| compound | symmetry | system | theory | calculated band gap E_g [eV] | experiment |
|---|---|---|---|---|---|
| BeCo2S4 | Fd-3m | - | DFT-HSE06 | 1.4 | - |
| Mo7Nb | No. 123 | +3.6% shear strain between [100] and [001] | AM05 | 0.0 | - |
| Al6PAs5 | No. 115 | at 4 GPa | DFT-HSE06 | 2.0 | - |
| BaSr2As2O8 | No. 166 | - | DFT-HSE06 | 6.1 | - |
| CsCl-type FeSi | - | -2% biaxial strain in the (110) plane | TPSS | 0.0 | unstrained FeSi (P213): band gap = 0.06 eV (electrical transport) |
| CoPdAs | F-43m | - | DFT-r2SCAN | 0.0 | - |
| monoclinic Cu2GeS3 | - | +1.5% biaxial strain in the (010) plane | rVV10+U | 0.6 | unstrained Cu2GeS3 (Cc): band gap = 1.65 eV (powder, 295 K, quantum-efficiency edge) |
| C13H11Br2N2Sb | No. 8 | at 8 GPa | DD-RSH-CAM | 3.4 | - |
| VHfI6 | No. 12 | +0.75% biaxial strain in the (0001) plane | HSE06+D3(BJ) | 2.4 | - |
| arsenopyrite-type RhSb2 | - | - | DFT-HSE06 | 0.1 | - |
| GaInPSb | No. 160 | +3% uniaxial strain along [11-20] | DFT-HSE06 | 0.0 | - |
| InLiNa2Br2Cl4 | No. 1 | -1.6% uniaxial strain along [100] | r2SCAN+D3(BJ)-ATM | 4.0 | - |
| SnPd2Ge | No. 14 | - | DFT-r2SCAN | 0.0 | - |
| SnZrY | No. 139 | - | r2SCAN+rVV10 | 0.0 | - |
| BiSbS3 | No. 12 | - | DFT-HSE06 | 0.0 | - |
| V15NbSr24O64 | No. 160 | - | DFT-HSE06 | 5.3 | - |
| Ni2Na2B12O21 | No. 15 | - | DFT-HSE06 | 5.4 | - |
| PuSrCsBr6 | No. 163 | - | DFT-HSE06 | 3.6 | - |
| W2CaO6 | No. 1 | - | DFT-HSE06 | 0.0 | - |
| ZnAuZr2 | No. 139 | - | SCAN+rVV10 | 0.0 | - |
| Cs2RbPaO4 | P2/m | - | DFT-HSE06 | 3.5 | - |
| Ag2B2SSe3 | No. 5 | (100) face, 9.0 Å film | DFT-HSE06 | 2.6 | - |
| GaZnSc4 | No. 12 | - | DFT-r2SCAN | 0.0 | - |
| AuUP2O8 | No. 12 | - | r2SCAN+U | 1.5 | - |